Simulation summary

r2SCAN+rVV10 predicts that BiSe2 in C2/m (remark: without LO-TO splitting) has a highest optical phonon frequency at Γ of 264 cm⁻¹.
r2SCAN+D3(BJ) gives UK2O4 in No. 139 (remark: without LO-TO splitting) a highest optical phonon frequency at Γ of 694 cm⁻¹.
SevenNet-l3i5 (machine-learned potential) predicts that PbNiTh in No. 216 (remark: without LO-TO splitting) has a highest optical phonon frequency at Γ of 119 cm⁻¹.
DFT-PBEsol gives Li2CaSiTe4 in No. 121 (remark: without LO-TO splitting) a highest optical phonon frequency at Γ of 353 cm⁻¹.
optPBE-vdW gives SnCdPb2Te4 in No. 99 (remark: without LO-TO splitting) a highest optical phonon frequency at Γ of 111 cm⁻¹.
MACE-MPA-0 (machine-learned potential) gives Mo2Ti3 in No. 166 ((0001) in-plane biaxial strain of +2%) (remark: without LO-TO splitting) a highest optical phonon frequency at Γ of 215 cm⁻¹.
PBE0 predicts that Ti2Lu2La3KO12 in No. 201 (remark: without LO-TO splitting) has a highest optical phonon frequency at Γ of 760 cm⁻¹.
Stillinger-Weber (force field) gives Hg3S2Se in P-4m2 (remark: without LO-TO splitting) a highest optical phonon frequency at Γ of 346 cm⁻¹.
DFT (LDA) predicts that GaTlSSe in No. 186 (remark: without LO-TO splitting) has a highest optical phonon frequency at Γ of 302 cm⁻¹.
DFT-r2SCAN predicts that Co5Al4Si in P4/mmm (remark: without LO-TO splitting) has a highest optical phonon frequency at Γ of 420 cm⁻¹.
DFT (LDA) predicts that Pd2Ti in No. 139 (under uniaxial strain of +2% in the [100] direction) (remark: without LO-TO splitting) has a highest optical phonon frequency at Γ of 220 cm⁻¹.
DFT-PBEsol predicts that InN (ε = -2.4% along [11-20], all other strain components zero) (remark: without LO-TO splitting) has a highest optical phonon frequency at Γ of 582 cm⁻¹. Experimentally, InN (F-43m) has a highest zone-centre phonon of 457 cm⁻¹ (film, Raman scattering).
DFT-HSE06 gives BiLi3S4 in No. 121 (remark: without LO-TO splitting) a highest optical phonon frequency at Γ of 376 cm⁻¹.
DFT-r2SCAN gives La3CuGe3 in Imm2 (remark: without LO-TO splitting) a highest optical phonon frequency at Γ of 236 cm⁻¹.
DFT-r2SCAN predicts that InPd9Sb2 in No. 164 (shear strain of +2.25% between the [0001] and [1-100] directions) (remark: without LO-TO splitting) has a highest optical phonon frequency at Γ of 198 cm⁻¹.
DFT (LDA) gives AgSn2Te3 in Immm (+1% uniaxial strain along [010]) (remark: without LO-TO splitting) a highest optical phonon frequency at Γ of 124 cm⁻¹.